DFT results

We ran HSE06 on K$_2$Al$_2$Te$_3$S (space group C2) and found that its highest vibration at Γ, without the longitudinal shift, in HSE06 is 429 cm⁻¹, its strength of the strongest infrared line in HSE06 is 788 km/mol per formula unit, its strength per volume of all the infrared lines in HSE06 is 9.41 km/mol per Å³, its share of the strongest infrared line in the strength of all, in HSE06 is 31 % and its frequency of the strongest infrared line in HSE06 is 429 cm⁻¹.
We ran HSE06+SOC on free carriers (electrons) in YBiTeO$_6$ (space group P-31c) and found that its highest power factor over relaxation time (with a coefficient of at least 100 microvolt per K, 300 K) is 14 ×10¹⁰ W/(m K² s).
We ran r2SCAN on CaAs$_2$O$_6$ (space group P-31m) and found that its density is 4.590 g/cm³, its mean distance to the nearest neighbour is 1.895 Å, its lattice constant a is 4.841 Å, its lattice constant c is 5.097 Å and its mean distance from As to its 6 nearest neighbours is 1.835 Å. Experiment gives it a = 4.826, c = 5.082 Å (powder X-ray diffraction).
When substitutional Ir on the In site in bixbyite indium oxide (space group Ia-3) is calculated with the study of a defect in HSE06 (with r²SCAN's lattice and size correction), the defect's donor level by HSE06, below the conduction-band bottom is 0.57 eV and the defect's deepest level by HSE06, from the nearer band edge is 0.90 eV.
When Cs$_4$Ce$_3$AgS$_8$ (space group R-3m) is calculated with r²SCAN+rVV10, the magnetisation is 0.025 T and the spin polarisation at Fermi level is 100 %.
When an O vacancy in palladium nitrate (space group P2$_1$/c) (site multiplicity 4, Wyckoff letter e, coordinates 0.33 0.19 0.96) is calculated with r²SCAN+rVV10 with HSE06 band edges, the transition level above valence band (0/-1) is 2.87 eV and the transition level below conduction band (0/-1) is 0.67 eV.
When Sr$_2$CuPtO$_6$ (space group P2$_1$/c) is calculated with r²SCAN+U, the nearest neighbours (Cu–O) is 1.94 Å, the nearest neighbours (Pt–O) is 1.95 Å and the nearest neighbours (Sr–O) is 2.47 Å.
When HfPt$_2$S$_6$ (space group R-3) is calculated with rev-vdW-DF2, the lowest optical phonon at the zone centre (negative if imaginary) is -54.09 cm⁻¹.
We ran HSE06 on Mg$_4$Te$_3$O (space group P-43m) (remark: without LO-TO splitting) and found that its highest zone-center phonon frequency is 390 cm-1.
We ran BEEF-vdW on TiV$_2$TaC$_4$ (space group P2/m) and found that its volume is 9.9 Å³/atom.
We ran r2SCAN on Nb$_6$RhPd (space group I4/mmm) and found that its absorption of a small sphere in water (400 to 700 nm) is 11 μm²/μm³ and its absorption of a small sphere in water (700 to 1350 nm) is 2.8 μm²/μm³.
We ran HSE06 on C$_{28}$H$_{12}$F$_4$I$_2$N$_2$ (space group P-1) and found that its computed band gap is 2.53 eV.
When CdZnSi$_2$N$_4$ (space group Pc) is calculated with HSE06, the computed band gap is 3.59 eV.
We ran r2SCAN on Ca2ScSbO6 (space group P21/c) (at 300 K) and found that its cubic forces at classical thermal displacements percent of harmonic is 15, its four phonon percent of heat carrying phonons scattering is 9 and its tunnelling percent of conductivity is 8.
We ran HSE06 on Ra$_4$ZrTi$_2$SnO$_{12}$ (space group P6$_3$mc) and found that its computed band gap is 4.27 eV.
We ran r²SCAN+U on MnSc$_3$O$_7$ (space group P2$_1$) and found that its net magnetic moment is 0.00 μB/atom.